KFe2Ge4O11(OH) [C2/m] by r2SCAN+U → net magnetization 0.0 Bohr magnetons per atom
BiSc4PTe2 [P2/m] by r2SCAN → Fermi-level density of states 0.52 per eV per atom
Ba3V2O8 [R-3m], C on O's site, site 6c at 0 0 0.33 by HSE06 → charge-state transition level (+4/+3) referenced to the VBM 1.60 eV, charge-state transition level (+4/+3) under the CBM 3.79 eV, charge-state transition level (+1/0) referenced to the VBM 3.55 eV, charge-state transition level (+1/0) under the CBM 1.84 eV, charge-state transition level (0/−1) referenced to the VBM 3.63 eV, charge-state transition level (0/−1) under the CBM 1.75 eV
dolomite CaMgC2O6 by r2SCAN shifted to the HSE06 gap → ordinary index no at 589 nm (E ⊥ c) 1.70, refractive index along the c axis at 589 nm 1.52; vs observed: refractive index 1.679 (at 589 nm, in the basal plane), refractive index 1.5 (at 589 nm, along c)
InTeI [P21/c] by r2SCAN+rVV10 → C44 9.2 GPa, C55 10.7 GPa, C66 5.6 GPa, C15 -4.3 GPa, C25 -2.6 GPa, C35 -1.0 GPa
YAuS2 [P63/mmc] by r2SCAN+rVV10 (remark: has imaginary modes) → phonon ω_min (imaginary modes negative) -12 1/cm, max. phonon frequency 409 1/cm
Bi8Te3 [R-3m] by Boltzmann equation in r2SCAN+rVV10 (remark: without scattering by electrons; metallic, and in good metals electrons carry most of the heat; the lattice part leaves out scattering by electrons, so may be too high) → isotropic average of the lattice thermal conductivity tensor at 300 K (Boltzmann transport, r2SCAN meta-GGA) 1.56 W/mK
UCr2K2Te6 [C2/m] by r2SCAN+rVV10 → shortest Cr–Te bond length 2.78 angstrom, shortest U–Te bond length 3.04 angstrom, shortest K–Te bond length 3.45 angstrom
Pd4Hf3As4 [Pm] by r2SCAN → Fermi-level density of states 0.080 per eV per atom
Ir2RuNb3 [Cmmm] by r2SCAN → mean atomic volume 16 Å³ per atom
In2Ni4Mg3 [P-3m1] by r2SCAN → theoretical Eg 0.0 eV
PbCdSTe [Pmm2] by PBEsol → softest optical mode frequency at q = 0 (negative if unstable) 41.20 1/cm
C32H26O2 [P-1] by HSE06 → theoretical minimum direct energy gap 2.21 eV, theoretical Eg^SOC 2.21 eV
mariinskite (Cr2BeO4) by Boltzmann equation in r2SCAN+U (remark: without scattering by spins) → r2SCAN+U Boltzmann-transport phonon thermal conductivity anisotropy factor (highest/lowest direction) at T = 300 K 1.31, lattice thermal conductivity along the least conductive direction at 300 K (r2SCAN+U) 40.6 W/mK, r2SCAN+U BTE lattice thermal conductivity κ_lat at 300 K, averaged over x, y and z 47.72 W/mK
VNa3Te4 [R3m] by LDA → E_form -0.5 eV/atom
AlGa4Pd3La2 [P-4m2] by r2SCAN → resistivity × MFP, worst axis 34.1 ×10⁻¹⁶ Ω m²